First-principles data

crystal  symmetry  method  result  observed
F-43m CdSe(110) on Pm-3m Ca3BiN(110)  -  r2SCAN+rVV10  interfacial work of separation 0.90 J/m²; shortest nearest-neighbour distance across the interface 2.18 angstrom  -
MnAu₁₄Sn  P4/mmm  DFT-HSE06  D(E) averaged from about 0.4 eV below to about 0.4 eV above EF 0.277 states/eV per atom; electron spin polarization in an energy window around EF -0.08 %; largest local magnetic moment (spin contribution) 4.626 Bohr magnetons  -
NiTi₂S₄  Fd3̄m  DFT-r2SCAN  CIELAB lightness L* 66; CIELAB a* 7; yellowness (b*) -1; chroma (C*ab) 8  -
Pd₃Pt₂Cu₆  R3̄m  DFT-r2SCAN  ρλ along the worst axis 20.4 ×10⁻¹⁶ Ω m²  -
Ca₁₀AgO₂(PO₄)₆  P3̄  DFT-r2SCAN  density 3.48 g cm⁻³; ΔE vs. competing phases 21 meV per atom; E_coh 5.74 eV/atom  -
HfNb₂Si₂C₅  R3m  PET-OMat-S (machine-learned potential)  modulus of rigidity (Hill average) 50.62 GPa; modulus of elasticity (Hill average) 138.7 GPa; elastic stiffness coefficient c11 289.3 GPa; elastic stiffness coefficient c12 109.7 GPa; elastic stiffness coefficient c13 118.4 GPa; elastic stiffness coefficient c33 324.3 GPa  -
elemental silicon  Ia3̄  B3PW91  cell volume per atom 18.3 Å³/atom  volume = 18.26 Å³/atom (diffraction)
YbGaAl  P6₃/mmc  DFT-r2SCAN  optical dielectric constant (real part, 633 nm) 4.4; imaginary permittivity ε″ at 633 nm 22  -